First-principles data

Within PBEsol, Ta2Zn2C [R-3m, No. 166] is found to have a V/N of 14.3 Å³ per atom.
Sc2RuPd [Fm-3m, No. 225] was studied in HSE06, where its V/N equals 16.9 Å³ per atom.
Ag4CuBr5 [R3m, No. 160] was studied in LDA, where its V/N equals 25.5 Å³ per atom.
Within HSE06, Ta3Sn [Cmmm, No. 65] is found to have a V/N of 18.5 Å³ per atom. When Ta3Sn (Pm-3n) is measured, the volume is 18.36 Å³/atom (diffraction).
Within HSE06, RbScGaF7 [Amm2] (-2.4% uniaxial strain along [001]) is found to have a V/N of 13.5 Å³ per atom.
RbBeAmF6 [P21/m, No. 11] was studied in r2SCAN, where its V/N equals 14.8 Å³ per atom.
Within r2SCAN+U, Na3Mn(CO3)(PO4) [P21/m] is found to have a V/N of 11.9 Å³ per atom. Experimentally, it has a volume of 12.01 Å³/atom (300 K, diffraction).
Ca2RuSbO6 [C2/m, No. 12] was studied in r2SCAN, where its V/N equals 12.0 Å³ per atom.
Within r2SCAN, Nb4FeNi [P4/mcc, No. 124] is found to have a V/N of 15.7 Å³ per atom.
SmHO2 [P21/m, No. 11] was studied in PBEsol, where its V/N equals 11.6 Å³ per atom.
Mg6Mo2O9 [P-31m, No. 162] was studied in r2SCAN+U, where its V/N equals 10.2 Å³ per atom.
ordered LaNi2Ge1.5Si0.5 [P-4m2, No. 115] was studied in r2SCAN, where its V/N equals 16.8 Å³ per atom.
Within r2SCAN, R-phase Mg23Al30 is found to have a V/N of 18.9 Å³ per atom.
Ga3GeCN3 [Pm, No. 6] (external pressure of 1.5 GPa) was studied in PET-OMat-S (machine-learned potential), where its V/N equals 11.8 Å³ per atom.
Within r2SCAN, Hf4Ti2Ga3C3 [C2/c, No. 15] is found to have a V/N of 15.3 Å³ per atom.
Within r2SCAN+rVV10, Rb3BiSe3 [P213] is found to have a V/N of 36.6 Å³ per atom.
Within r2SCAN+rVV10, Y8SnSb5 [I-4, No. 82] is found to have a V/N of 27.8 Å³ per atom.
CoSn2 [I4/mcm] (+1.5% uniaxial strain along [110]) was studied in PBEsol, where its V/N equals 17.9 Å³ per atom. Experimentally, unstrained CoSn2 (I4/mcm) has a volume of 18.42 Å³/atom (diffraction).
Ba2LaTaO6 [P21/c, No. 14] (under biaxial strain of +1.2% in the (010) plane) was studied in PBEsol, where its V/N equals 16.1 Å³ per atom.
Within vdW-DF3-opt2, VRh [P2/m, No. 10] (under biaxial strain of +2% in the (001) plane) is found to have a V/N of 13.7 Å³ per atom. Experiment gives unstrained VRh (P4/mmm) a volume of 13.58 Å³/atom (diffraction).
Al2SiTe [I-42d] was studied in r2SCAN, where its V/N equals 26.4 Å³ per atom.
Within r2SCAN+U, K2Mn2(P2O7)F2 [Pbcn, No. 60] is found to have a V/N of 13.8 Å³ per atom. Experimentally, it has a volume of 13.85 Å³/atom (diffraction).
Sr2PtIn3Ga4 [P-4m2, No. 115] was studied in PBEsol, where its V/N equals 22.8 Å³ per atom.
Within r2SCAN, TiVZn6 [P-6m2] is found to have a V/N of 14.2 Å³ per atom.
ZnCN3H6I3 [P1] was studied in r2SCAN+rVV10, where its V/N equals 17.8 Å³ per atom.
Within rMS-RPBEl, AlB2-type YB2 is found to have a V/N of 12.2 Å³ per atom. In the lab, YB2 (P6/mmm) shows a volume of 12.12 Å³/atom (diffraction).
Within r2SCAN, Ti3NbCo2 [P4/mmm, No. 123] is found to have a V/N of 14.4 Å³ per atom.
Within PBEsol, ordered Cd0.375Zn0.625Te [R3m, No. 160] (external pressure of 4.5 GPa) is found to have a V/N of 27.9 Å³ per atom.
Within revTPSS, HoNi2Al5 [Immm, No. 71] is found to have a V/N of 15.9 Å³ per atom.
Within HSE06, NaLaHf2O6 [R3, No. 146] is found to have a V/N of 13.3 Å³ per atom.
Within SOGGA11, Ti2NbMg [P4/mmm, No. 123] is found to have a V/N of 19.5 Å³ per atom.
Within r2SCAN, BaHg(SeO3)2 [R-3, No. 148] is found to have a V/N of 16.9 Å³ per atom.